Values from experiment

## TmH2 (fluorite, Fm-3m, Z = 4, 298 K)
Experimental results
volume of the conventional unit cell: 132 Å³

## KSbF6 (cubic, Ia-3, 64 atoms per cell)
Experimental results
volume of the conventional unit cell: 1046 Å³

## AgZn (β', B2, Pm-3m, Z = 1, medium-temperature phase)
Experimental results
volume of the conventional unit cell: 31.55 Å³

## LiCeSn (F-43m, Z = 4, diffraction)
Experimental results
volume of the conventional unit cell: 323.7 Å³

## Gd3Fe5O12 (garnet, Ia-3d, 160 atoms per cell, powder, glycine/nitrate ratio 0.5, X-ray diffraction)
Experimental results
volume of the conventional unit cell: 1939 Å³

## NdH3(CO2)3 (R3m, hexagonal axes, Z = 3, 296 K, X-ray diffraction)
Experimental results
volume of the conventional unit cell: 394.8 Å³

## LaH2 (Fm-3m, 12 atoms per cell)
Experimental results
volume of the conventional unit cell: 181.6 Å³

## Ca3AsBr3 (Pm-3m, 7 atoms per cell)
Experimental results
volume of the conventional unit cell: 206.4 Å³

## RbInS2 (C2/c, Z = 16, diffraction)
Experimental results
volume of the conventional unit cell: 1877 Å³

## CaAg (Cmcm, 8 atoms per cell, diffraction)
Experimental results
volume of the conventional unit cell: 216.4 Å³

## AlH5C6P2O6 (P21/c, Z = 4, 295 K, diffraction)
Experimental results
volume of the conventional unit cell: 843.2 Å³

## K2SrCuN6O12 (Fmmm, Z = 4, diffraction)
Experimental results
volume of the conventional unit cell: 1193 Å³

## RbBe2BO3F2 (R32, R32, hexagonal axes, Z = 3, single crystal, X-ray diffraction)
Experimental results
volume of the conventional unit cell: 336.4 Å³

## C2HO2Br3 (C2/c, 64 atoms per cell, 133 K, diffraction)
Experimental results
volume of the conventional unit cell: 1250 Å³

## TiC (Fm-3m, 8 atoms per cell)
Experimental results
volume of the conventional unit cell: 80.96 Å³

## Li (Fm-3m, 4 atoms per cell, diffraction)
Experimental results
volume of the conventional unit cell: 85.42 Å³